Q: What does DFT-HSE06 give for hcp manganese?
A: The D(E) averaged from about 0.2 eV below to about 0.2 eV above E_F is 0.833 states/eV per atom and the average Fermi velocity is 4.959 10⁵ m/s.

Task: estimate the Boltzmann equation in r2SCAN result for Ba4In6O13 (Iba2).
Answer: proportion of κ_L due to wave-like phonon tunnelling at 300 K (Boltzmann equation, r2SCAN) 38.51 % and mean phonon Γ/ω (r2SCAN, 300 K) 4.2 %

Q: What does GW (G0W0@r2SCAN) give for Ca2V3O8 (C2/m)?
A: The energy separation between the spin-up and spin-down valence band maxima is 2.63 eV, the abs(E_CBM↑ − E_CBM↓) is 0.56 eV, the Z_VBM is 0.66 and the quasi-particle pole strength at the conduction band bottom is 0.68.

Task: estimate the DFT-r2SCAN result for Y3Ga9Al2 (Immm).
Answer: D(E_F) 0.24 per eV per atom

Q: What does DFT-r2SCAN give for AgO (silver(II) oxide) (P42/mmc)?
A: The real part of the relative permittivity at 633 nm is 3.7 and the ε_2 at 633 nm is 0.46.

Q: What does DFT-r2SCAN give for LiIO2F2 (Cmcm)?
A: The hull distance is 0.0 meV per atom, the cohesion energy is 3.22 eV atom⁻¹, the density is 4.26 g/cm^3 and the formation enthalpy with spin-orbit coupling is -1.500 eV atom⁻¹.

Q: What does r2SCAN+U+rVV10 give for Na2MnI2Cl2 (C2/m)?
A: The total magnetic moment per atom is 0.00 μB/atom.

Q: What does DFT-PBEsol give for CaAg2Ge2 (I4/mmm)?
A: The D(E) averaged from about 0.4 eV below to about 0.4 eV above E_F is 0.308 states/eV per atom.

Q: What does r2SCAN+rVV10 give for Tl3Bi3US8 (R-3m)?
A: The occupation n_6s per Tl atom is 1.9, the Tl 6s-band center vs. VBM (occupied states) is -4.80 eV, the occupation n_6p per Tl atom is 0.9, the occupation n_6s per Bi atom is 2.0, the Bi 6s-band center vs. VBM (occupied states) is -10.51 eV and the occupation n_6p per Bi atom is 2.1.

Task: estimate the DFT-r2SCAN result for (H3O)LiSO4 (Pna21).
Answer: elastic stiffness constant C44 16.1 GPa, elastic stiffness constant C55 16.5 GPa and elastic stiffness constant C66 19.8 GPa

Q: What does DFT-r2SCAN give for LiSnF5 (C2/c)?
A: The conduction-band effective mass is 0.83 mₑ.

Task: estimate the DFT-r2SCAN result for MgCuAu4 (C2/m).
Answer: volume-specific absorption cross-section σ_abs/V of a small sphere in H₂O (400–700 nm) 28 μm²/μm³ and volume-specific absorption cross-section σ_abs/V of a small sphere in H₂O (700–1350 nm) 2.2 μm²/μm³

Task: estimate the DFT-r2SCAN result for YbThGe2O7 (C2).
Answer: interband contribution to ε_2 at 3 eV 0.29 and interband contribution to ε_2 at 5 eV 0.30

Task: estimate the DFT-r2SCAN result for Ca5(PO4)3F (P63/m).
Answer: cell volume per atom 12.4 Å^3/atom
In experiments on it, the volume is 12.47 Å³/atom (diffraction).

Task: estimate the DFT-HSE06 result for Fr2PbCl4 (I4/mmm).
Answer: calculated minimum direct band gap 3.451 eV

Q: What does MACE-MPA-0 (machine-learned potential) give for KGdSSe (R3m)?
A: The lowest optical-branch frequency at the BZ center (negative for an imaginary mode) is 89.16 cm⁻¹.

Task: estimate the DFT-HSE06 result for dietzeite (Ca2CrO4(IO3)2·H2O).
Answer: calculated VBM–CBM gap 4.26 eV

Q: What does r2SCAN+D3(BJ) give for a nanosheet of HfTe5 (hafnium pentatelluride) (Cm) (2 layers)?
A: The cleaving energy is 0.33 J m-2.

Q: What does DFT-r2SCAN give for CaHg3 (P63/mmc)?
A: The unscreened free-electron (Drude) plasma energy is 5.96 eV, the minimum unscreened plasma energy over polarizations is 5.76 eV, the lowest plasmon energy is 6.75 eV, the Q_LSP (−ε′/ε″) at 633 nm is 0.41, the fraction of incident sunlight absorbed by an opaque specimen is 26 % and the visible light transmission (VLT) through a 10 nm film is 24 %.

Q: What does GW (G0W0@r2SCAN) give for Ag3Mg2SbO6 (P3112)?
A: The calculated E_g^dir is 2.60 eV, the Z_VBM is 0.76, the quasi-particle pole strength at the conduction band bottom is 0.79, the calculated E_g (with SOC) is 2.59 eV and the calculated minimum vertical band gap in the presence of SOC is 2.59 eV.

Q: What does DD-r2SCANH with spin-orbit coupling give for NaGaSn2N4 (I-42m)?
A: The excess of the smallest direct bandgap over the fundamental bandgap at the DD-r2SCANH level is 0.00 eV.

Q: What does DFT-HSE06 give for a neutral missing Te atom (VTe) in Cs2TeCl4I2 (I4/m) (36-atom cell, from the pure elements) (remark: doubtful: it includes the strain energy of another functional's geometry)?
A: The energy of formation is 3.36 eV.

Task: estimate the DFT-r2SCAN result for La2SiO4 (P21).
Answer: cell volume per atom 16.6 Å^3/atom

Q: What does DFT-r2SCAN give for CaPbSb2O8 (Imm2)?
A: The total magnetic moment per atom is 0.00 μB/atom.